Dy-124 (Ba₂DyCu₄O₈) by r²SCAN => electron occupation of the 2p subshell per oxygen atom 5.1, normalized first moment of the occupied O 2p projected density of states about E_F -3.18 eV
CsAuP2S7 (C2/c) by r2SCAN+rVV10 => ΔE_f -0.5 eV atom⁻¹
NiCo₃(PO₄)₄ (Pm) by r2SCAN+U => mean Bader basin volume V_Bader of Ni 8.2 Å^3, mean Bader basin volume V_Bader of Co 7.9 Å^3, mean Bader basin volume V_Bader of P 2.8 Å^3, mean Bader basin volume V_Bader of O 13.7 Å^3
Cr(110) on Ti-ended Ti2AlC(0001) (211 MAX structure) by r2SCAN+rVV10 => reversible work per unit area to separate the interface into two free surfaces 4.32 J m-2, work of adhesion (lesser of the work of separation and twice the metal surface energy) 4.32 J m-2, interfacial distance 2.42 angstrom
Ti₂Pd₄Zn₃ (C2/m) by r²SCAN => interband ε_2 at 0.5 eV 42, interband ε_2 at 0.75 eV 44, interband ε_2 at 1 eV 37, interband ε_2 at 1.25 eV 38, interband ε_2 at 1.5 eV 31, interband ε_2 at 2 eV 24
LaZr (Pbcm) by r²SCAN => bandwidth of hyperbolic dispersion 0.00 eV, mean imaginary part of the interband dielectric function from 800 to 2500 nm 57
AgTlSe (Pnma) by r²SCAN => bulk modulus 45 GPa
akimotoite (MgSiO3) (R-3) by r²SCAN => r2SCAN high-frequency relative permittivity 3.00; vs experimental value: MgSiO3 (Pbca): electronic permittivity = 2.69 (along b, 60 K, polarised infrared reflectance)
AcUZrO6 (P-31c) by r2SCAN+U => electron density-of-states effective mass 11 m₀, conduction band effective density of states N_c at 300 K 9.6e+20 cm^-3, energy distance to the next-lowest conduction band with the same spin orientation 0.00 eV, separation between E_c↑ and E_c↓ 0.27 eV, hole DOS effective mass 25 m₀, 300 K effective density of valence-band states N_V 3.2e+21 cm^-3
C₈H₁₂N₄ (P1̄), uniaxial strain ∥ [001]: +1.2% by HSE06+D3 => lattice parameter a 5.304 angstrom, b-axis length 6.077 angstrom, c-axis lattice parameter 7.584 angstrom, D_calc 1.196 g/cc, average nearest-neighbour interatomic distance 1.143 angstrom, minimum distance from C to its nearest neighbors 1.088 angstrom; vs experimental value: C8H12N4 (P-1): a = 5.422, b = 6.157, c = 7.628 Å (183 K, X-ray diffraction, on the paper's own axes)
ScAs on AlGaSb2(110) by r2SCAN with HSE06 band edges (remark: this method failed a lab check: a barrier's change between two contacts on one III–V crystal; this method failed a lab check: a barrier's change between two nitrides or other such compounds on Si or Ge) => electron barrier height 0.62 eV, hole barrier height 0.23 eV
Y6CuAl5 (Cmmm) by r²SCAN => N(E_F) 0.45 per eV per atom